Computed values

crystal  symmetry  case  experimental value  functional  remark  result
V2PdN  R3m  -  -  r²SCAN  -  ħω_p 3.83 eV; Fermi-surface rms average of vF 3.38 ×10⁵ m/s; ρ0 × λ 11.8 ×10⁻¹⁶ Ω m²; lowest Drude plasma frequency 3.02 eV; maximum plasma energy ħω_p 4.17 eV; resistivity × MFP along the best axis 10.1 ×10⁻¹⁶ Ω m²
Cd1 Hg1 S2(100) slab  #115  18.6 Å thick film  -  PET-OMat-S (machine-learned potential)  -  surface formation energy 0.26 J/m²
Ce1 Mn3 O12 Ra4  #166  -  -  HSE  -  size of the largest magnetic moment inside any manganese atomic sphere 2.62 μB
As3 K3 Na2 Sn1  #64  -  volume = 29.71 Å³/atom (diffraction)  r²SCAN+rVV10  -  volume per atom 29.1 Å^3/atom
Cd1 S2 Zn1  #33  substitutional N on the S site, 4a site, fractional coordinates 0.07, 0.61, 0.64, growth limit where the defect forms most readily  -  r²SCAN with HSE06 band edges  further charges may be stable  formation energy with the Fermi level at midgap 2.52 eV
Li6NBr3  Ibca  Br vacancy, site 8d at 0.25 0.23 0, in the growth that favours it most  -  r²SCAN with HSE06 band edges  -  formation energy at the VBM for charge state +1 -1.63 eV; formation energy at the VBM for charge state 0 0.74 eV; formation energy at the VBM for charge state -1 3.85 eV
Ir1 Pt1 Ta1 V1  #47  193Ir Mössbauer resonance  -  r²SCAN  -  isomer shift (IS) at the Ir site relative to Ir metal 0.89 mm/s
Cl6 Cr1 Mg1  #148  -  -  MACE-MPA-0 (machine-learned potential)  -  min. optical phonon freq. at Γ (imag. as negative) 78.92 cm^-1
film of Zr2Rh on AlGaAs2(001)  -  -  -  r²SCAN with HSE06 band edges  this method failed its lab check  n-type Schottky barrier 0.89 eV; p-type Schottky barrier 0.85 eV
HfAl2Mn3  P4/mmm  +5.4% shear strain between [100] and [001]  -  r²SCAN  without LO-TO splitting  highest phonon wavenumber at q = 0 (without LO–TO splitting) 321 cm^-1
K1 Mg1 Sb1  #129  -  -  r²SCAN+rVV10  -  bulk-to-shear modulus ratio 1.63; longitudinal elastic wave velocity (vl) 3.86 km s⁻¹; S-wave velocity VS 2.24 km s⁻¹; mean acoustic wave velocity 2.49 km s⁻¹; characteristic Debye temperature Θ 235 K; minimum lattice contribution to the thermal conductivity 0.47 W m-1 K-1
Ge1 Ru1 Sn1  #216  -  -  PET-OMat-S (machine-learned potential)  -  Hill shear modulus 28.25 GPa; Young's modulus (Voigt–Reuss–Hill average) 78.22 GPa; C11 154.5 GPa; C12 91.90 GPa; C44 26.37 GPa; Poisson's ratio (Hill) 0.384
P4 Ru1 Si4  #1  -  -  r²SCAN  signs depend on the cell's orientation  electro-optical coefficient r51 0.12 pm/V; electro-optical coefficient r13 0.08 pm/V; electro-optical coefficient r62 0.06 pm/V; electro-optical coefficient r43 0.05 pm/V; electro-optical coefficient r61 0.03 pm/V; electro-optical coefficient r31 -0.02 pm/V
Mn1 Rh1 V2  #123  -  -  r²SCAN  -  Im ε_inter at ħω = 0.5 eV 79; Im ε_inter at ħω = 0.75 eV 50; Im ε_inter at ħω = 1 eV 39; Im ε_inter at ħω = 1.25 eV 31; Im ε_inter at ħω = 1.5 eV 28; Im ε_inter at ħω = 2 eV 23
K2MnCl4·2H2O  #121  -  -  r²SCAN+U  -  NN O–H separation 0.97 Å; NN Mn–O separation 2.18 Å; NN H–Cl separation 2.29 Å; NN K–Cl separation 3.29 Å
HgBeTe2  Pna21  -  -  r²SCAN+rVV10  -  square root of the a-axis mean-square displacement of Te at 298 K 0.110 Å; rms vibrational amplitude of Te in the b direction at 298 K 0.107 Å; rms thermal displacement of Te atoms parallel to c at 298 K 0.104 Å